First-principles data

1. Ca3LaAs3 in R3c: r2SCAN ρ_calc 4.33 g/cm^3, energy above the lowest-energy combination of other phases 5 meV atom⁻¹, cohesive energy 4.19 eV per atom
2. AlAg in P4/nmm, tetragonal, m/n superlattice, m = 2, n = 2: PBE N(E) within ~0.4 eV of EF 0.362 states/eV per atom, ħω_p (directional average) 8.464 eV, in-plane Drude plasma frequency 9.127 eV, c-axis Drude plasma frequency 6.953 eV, ρ × λ (directional average) 7.858 10⁻¹⁶ Ω m², ρ0λ within the basal plane 6.612 10⁻¹⁶ Ω m²
3. Li2CdS2 in P-3m1, trigonal: r2SCAN formation energy per atom -1.19 eV per atom
4. Mg3Ni2Rh2Sn5 in R3m, rhombohedral: r2SCAN magnetic moment 0.00 μB per atom
5. β-CsSnBr3: r2SCAN+rVV10 ρ_calc 4.29 g/cm^3, energy above the lowest-energy combination of other phases 1 meV atom⁻¹, cohesive energy 3.09 eV per atom
6. La3Zr3In2C2 in P-4m2, tetragonal: r2SCAN formation energy per atom -0.44 eV per atom
7. Th2Ni2Sn in Cmmm, orthorhombic: r2SCAN ρ_calc 10.59 g/cm^3, energy above the lowest-energy combination of other phases 8 meV atom⁻¹, cohesive energy 5.48 eV per atom, N(EF) 0.70 per eV per atom
8. NiV2O6 in P4_2/mnm, tetragonal: r2SCAN+U V/N 9.8 Å3/atom [experiment: NiV2O6 (P-1): volume = 10.88 Å³/atom (diffraction)]
9. rock-salt NaCl in Fm-3m, cubic: PBEsol cell parameter a 5.608 Å, ρ_calc 2.200 g/cm^3, mean nearest-neighbor separation 2.804 Å, average distance from Cl to its 6 nearest neighbors 2.804 Å [experiment: a = 5.628 Å (fcc), density = 2.164 g/cm³ (from X-ray lattice constant)]
10. LiPt2Zn in P4/mmm: r2SCAN formation energy per atom -0.63 eV per atom
11. Ba3Rh4 in Immm, orthorhombic: r2SCAN ρ_calc 6.97 g/cm^3, cohesive energy 4.14 eV per atom, N(EF) 0.51 per eV per atom
12. MgVICl3 in P3m1, trigonal: r2SCAN+U V/N 26.0 Å3/atom
13. smithsonite (ZnCO3): MS2 directionally averaged hole effective mass (harmonic mean) 1.694 m0
14. chalcopyrite CdGeAs2 in I-42d, (110) surface, 8.6 Å film: PW91 (remark: doubtful: it includes the strain energy of another functional's geometry) surface energy per unit area 0.51 J/m^2
15. CuAl2-type CuIn2: PBEsol product of resistivity and electron mean free path along the c direction 7.464 10⁻¹⁶ Ω m²
16. KNa2PO4 in P2_1/m, monoclinic: HSE06 computed smallest valence-to-conduction band separation at the same k-point 6.23 eV
17. Ge2Sb4SeTe7 in Cm, monoclinic, sheet, 2 layers thick: r2SCAN+rVV10 energy of cleavage 0.34 J/m^2
18. Ge2Si in I4_1/amd, tetragonal, +1% isotropic strain within the (001) plane: PBE elastic strain energy 1.861 meV atom⁻¹, direction-averaged in-plane stress σip (positive for tension) 1.294 GPa
19. Ca2RuH6 in Fm-3m, cubic: r2SCAN V/N 10.3 Å3/atom
20. KTl2CrO4 in Imm2, orthorhombic: r2SCAN+U ρ_calc 5.89 g/cm^3, energy above the lowest-energy combination of other phases 79 meV atom⁻¹, N(EF) 0.05 per eV per atom
21. ZnAl2S4 in I-42m, tetragonal: PET-OMAD (∂P/∂T)_V at 300 K (MLIP) 1.78 MPa/K
22. ScBiPo3 in C2/m, monoclinic: HSE06 computed smallest valence-to-conduction band separation at the same k-point 0.80 eV
23. Cu2AlInTe4 in I-4, tetragonal: PET-OMAD-S (machine-learned potential) transverse sound velocity vt of the polycrystalline aggregate 1.891 km/s, ΘD (elastic) 207.0 K
24. ilmenite-type MnNiO3, -2.4% isotropic strain within the (11-20) plane: PBE+U (remark: doubtful) directionally averaged hole effective mass (harmonic mean) 1.390 m0
25. Ni3Co4O9 in Imm2, orthorhombic: r2SCAN+U computed smallest valence-to-conduction band separation at the same k-point 1.29 eV
26. Mg2H3F in Imma: PBEsol directionally averaged hole effective mass (harmonic mean) 1.096 m0, arithmetic mean of the Voigt and Reuss shear moduli 36.16 GPa, isotropic Young's modulus in the Voigt–Reuss–Hill (VRH) scheme 90.44 GPa, highest Gamma-point phonon wavenumber of the calculated cell 1461 cm⁻¹, energy of mixing ΔE_mix (reference states: MgF2 and MgH2, both in space group P42/mnm) 20.66 meV atom⁻¹, Voigt-Reuss-Hill Poisson ratio ν_VRH 0.251
27. La4O5Cl2 in R-3m, rhombohedral: r2SCAN+D4 static k value 14.3
28. Ga2InN3 in I-4m2: PBEsol V/N 12.7 Å3/atom
29. delafossite CuInO2 in R-3m, rhombohedral: PBEsol cell parameter a 3.299 Å, c 17.27 Å, ρ_calc 6.436 g/cm^3, mean nearest-neighbor separation 1.912 Å, shortest bond length from In to its first coordination sphere 2.178 Å, longest In–neighbour distance in the first coordination sphere 2.178 Å [experiment: a = 3.292, c = 17.388 Å (diffraction)]
30. Sr3Ca2SnS6 in P1, triclinic: HSE06 computed smallest valence-to-conduction band separation at the same k-point 2.49 eV
31. B2 PtAl in Pm-3m, (110) surface, 4.3 Å film: PBE N(E) within ~0.2 eV of EF 0.539 states/eV per atom
32. NaLi2GaP2 in P-4m2, tetragonal: HSE06 computed smallest valence-to-conduction band separation at the same k-point 1.61 eV